DFT results

| Compound | Symmetry | System | Method | Pourbaix decomposition energy at pH 7 and 1.23 V [eV/atom] | Fraction of atoms, not counting oxygen and hydrogen, that pass into solution or the gas phase at pH 7 and a potential of 1.23 V [%] | V(O-containing solid products)/V(parent) at pH 7, E = 1.23 V |
|---|---|---|---|---|---|---|
| Rh<sub>5</sub>W | Cmmm | pH: 7 | a Pourbaix diagram (r2SCAN, with tabulated energies of ions and oxides) | 3.02 | 17 | 1.9 |
| ε-Bi2O3 | Pccn | pH: 7 | a Pourbaix diagram (r2SCAN, with tabulated energies of ions and oxides) | 0.02 | 0.00 | 0.9 |